Calculations on marcasite-type ruthenium diantimonide with r2SCAN yield a theoretical density of 8.87 g/cm^3, a signed distance to the hull of all other phases (positive above) of -139 meV per atom and an atomisation energy per atom of 4.08 eV/atom. Experiment gives it a density of 9.18 g/cm³ (loellingite, 298 K).
Calculations on WMoO6 [Imma, #74] with PBE (remark: doubtful: it includes the strain energy of another functional's geometry) yield an E_f of -2.01 eV/atom.
With LDA, we obtain for TiSi2C3 [I-4m2, #119] a wavenumber of the lowest-lying optical phonon at the Brillouin zone centre (negative if imaginary) of 211.9 cm⁻¹.
With Boltzmann equation in PET-OMAD, on a structure that the potential relaxed and DFT didn't, we obtain for Ba2OsN4 [C2/m, #12] (temperature: 300) a relative coherence contribution to the lattice thermal conductivity at room temperature (BTE, machine-learned potential) of 11 %, a four-phonon scattering fraction for heat-carrying phonons at room temperature (BTE, MLIP) of 14 % and a MFP below which phonons contribute 50% of κ_lat at room temperature (ML potential, BTE) of 10.4 nm.
With r2SCAN+rVV10 fit to orders, mean field, we obtain for Na2Mn2OSe2 [I4/mmm, #139] (transition: Néel) a MFA antiferromagnetic transition temperature T_N by energy-mapping analysis of 414 K.
Calculations on CdIn4Br6 [R32, #155] with r2SCAN+rVV10 yield an average volume per atom of 35.3 Å^3/atom.
Calculations on V3Fe3C [Fd-3m, #227] with r2SCAN yield a magnetic moment of 0.66 μB per atom.
Calculations on copper(I) tetrabromoaluminate [P-42c, #112] with r2SCAN+D4 yield an average volume per atom of 28.3 Å^3/atom. In the lab, it shows a volume of 29.04 Å³/atom (293 K, diffraction).
Calculations on Ta2VMoC2 [P3m1, #156] with r2SCAN yield a c33 of 484.5 GPa, a c44 of 105.9 GPa, a Poisson's ratio from the Hill-averaged bulk and shear moduli of 0.281, an aggregate compressional wave velocity VP of 6.171 km/s, a polycrystalline transverse sound velocity of 3.407 km/s and a ΘD (elastic) of 484.0 K.
Calculations on alpha-quartz GeO2 [P3221] with LDA yield an average volume per atom of 12.8 Å^3/atom. In experiments on it, the volume is 13.53 Å³/atom (diffraction).
Calculations on irarsite (IrAsS) [P213, #198] (temperature: 300) with r2SCAN yield a highest principal lattice thermal conductivity (LTC) at room temperature from an r2SCAN phonon BTE calculation of 35.60 W/mK, a r2SCAN BTE phonon thermal conductivity κph in the direction of poorest heat conduction at room temperature of 35.60 W/mK, a max/min LTC anisotropy at room temperature (DFT-r2SCAN + BTE) of 1.00, a direction-averaged phonon thermal conductivity of the isotopically pure crystal at room temperature from the Boltzmann transport equation with r2SCAN of 35.95 W/mK, a mean relative phonon linewidth at room temperature (BTE, r2SCAN) of 0.2 % and a coherence fraction κC/(κP + κC) at room temperature from r2SCAN BTE calculations of 0.0 %.
Calculations on Ba [I4/mmm] with RPBE yield an electronic density of states near the Fermi level (within about 0.4 eV) of 0.984 states/eV per atom, an orientationally averaged unscreened plasma frequency of 2.952 eV, a product of resistivity and electron mean free path, averaged over directions of 27.88 10⁻¹⁶ Ω m² and a ΔE vs. BCC of -1.34 meV per atom.
With PBEsol+DMFT at 600 K with a fixed double counting, paramagnetic, we obtain for TiMn [Pm-3m, #221] (double counting: fixed, kelvin: 600) a band gap of the paramagnetic state from DMFT of 0.0 eV, a m*/m_DFT from DMFT of 1.5, a Sommerfeld coefficient γ per formula unit from DMFT of 10.8 mJ/(mol K²), a maximum persistent local moment μ_loc (one Cartesian component, paramagnetic DMFT) of 0.6 Bohr magnetons and a largest unscreened (instantaneous) local moment along one axis within DMFT of 2.06 Bohr magnetons.
With a learned potential, on a structure that the potential relaxed and DFT didn't, we obtain for Li2Hf2NbN4 [R-3m, #166] a volume of the MLFF-optimized structure without DFT optimization of 10.35 Å^3/atom, a MLFF formation energy E_form of the MLFF-optimised structure without DFT re-optimisation of -1.408 eV/atom and a ML-potential decomposition energy (negative if stable, structure relaxed by the potential and not by DFT) of 45 meV per atom.
Calculations on Ca8Ge [Fm-3m, #225] with PBE yield an E_f of -0.12 eV/atom.
Calculations on RbTl2F3 [I4/mmm, #139] with r2SCAN+rVV10 yield an average volume per atom of 21.2 Å^3/atom.
Calculations on delafossite copper tantalum nitride with r2SCAN+rVV10, averaged at 300 K yield a direction-averaged hole mass of 0.39 m_e.
Calculations on half-Heusler hafnium nickel tin [F-43m, #216] with r2SCANh yield a calculated band gap of 0.81 eV. Experimentally, it has a band gap of 0.49 eV (roughly, above 200 K, from the activation of conduction, on a single crystal).
With LDA, we obtain for Cr3Co2AsN [Fd-3m, #227] a theoretical density of 8.61 g/cm^3 and a N(EF) of 1.00 per eV per atom.
With r2SCAN, we obtain for calcium nickel nitride [P42/mmc, #131] a theoretical density of 4.28 g/cm^3 and an atomisation energy per atom of 4.60 eV/atom.
Calculations on CsCl [R-3m] with PBEsol yield a G_VRH of 10.94 GPa, an E_VRH of 27.48 GPa, a Poisson's ratio from the Hill-averaged bulk and shear moduli of 0.255, an aggregate compressional wave velocity VP of 2.835 km/s, a polycrystalline transverse sound velocity of 1.625 km/s and a ΘD (elastic) of 166.4 K. Experimentally, CsCl (CsCl structure, Pm-3m) has a shear modulus of 9.91 GPa (polycrystal, 298 K, Voigt-Reuss-Hill average of single-crystal constants, from single-crystal elastic constants). Experimentally, CsCl (CsCl type, Pm-3m) has a longitudinal speed of sound of 2.809 km/s (298 K, Hill average from single-crystal constants, ultrasonic pulse) and a transverse speed of sound of 1.594 km/s (286 K, Hill average from single-crystal constants, ultrasonic pulse). Experimentally, CsCl (Pm-3m) has a Young's modulus of 25 GPa and a Debye temperature of 175 K. Experimentally, CsCl (cubic, Pm-3m) has a Poisson's ratio of 0.27 (polycrystal, 293 K).
Calculations on Cs2InCl5 [Cmcm, #63] with G₀W₀@r2SCAN, before the exciton yield a calculated G0W0 band gap without excitonic effects of 5.80 eV.
With HSE06, we obtain for vacancy-ordered double perovskite cesium hafnium bromide a calculated band gap of 4.39 eV.
Calculations on AlSiS [R-3m, #166] with a calculation of effective masses (r2SCAN on HSE06+D3's structure, without spin-orbit coupling) yield a hole effective mass in the lightest direction of 0.30 m_e, a separation ΔE between the top valence band and the next lower band at the hole band edge of 0.00 eV, a minimum energy separation to the next conduction band for states near the CBM of 0.37 eV and a minimum VB1–VB2 splitting over states near the VBM of 0.00 eV.
Calculations on Li4RhO4 [P42/mcm, #132] with r2SCAN yield a largest altermagnetic band splitting of 0.18 eV, a mean altermagnetic spin-splitting energy ⟨ΔE⟩ of 0.034 eV and a stabilization energy of the best altermagnetic state over the best non-altermagnetic state of 0.0 meV per magnetic atom.
With GLLB-SC, we obtain for B1 strontium oxide (biaxially strained by +1% in the (111) plane) an electron effective mass m* of 0.58 m_e. Measurements on unstrained SrO (Fm-3m) find an electron mass of 0.77 m_e (polaron, Hall mobility).
With r2SCAN, we obtain for CaAuSi [Imm2, #44] an E_f of -0.74 eV/atom.
Calculations on MgBeGeSe4 [I-4, #82] (temperature: 300, carriers: holes, doping: 19) with r2SCAN's bands with HSE06's correction to the gap (with spin-orbit coupling) yield a calculated band gap including spin-orbit coupling of 2.48 eV.
With r2SCAN, we obtain for SrPtAl4Si2 [P4/mmm] an electron-phonon resistivity at 300 K of 29.4 μΩ cm.
Calculations on B3As2Sb [I-4m2] with LDA yield a c33 of 256.1 GPa, a c44 of 135.1 GPa, a Poisson's ratio from the Hill-averaged bulk and shear moduli of 0.153, a hardness (Vickers, empirical estimate) of 17.62 GPa, an aggregate compressional wave velocity VP of 7.031 km/s and a polycrystalline transverse sound velocity of 4.498 km/s.
Calculations on CsPd4CdP2 [P4/mmm, #123] with r2SCAN yield a magnetic moment of 0.00 μB per atom.
With r2SCAN+rVV10, we obtain for LuAsOBr [P-3m1, #164] a theoretical density of 6.68 g/cm^3, a signed distance to the hull of all other phases (positive above) of 14 meV per atom and an atomisation energy per atom of 5.38 eV/atom.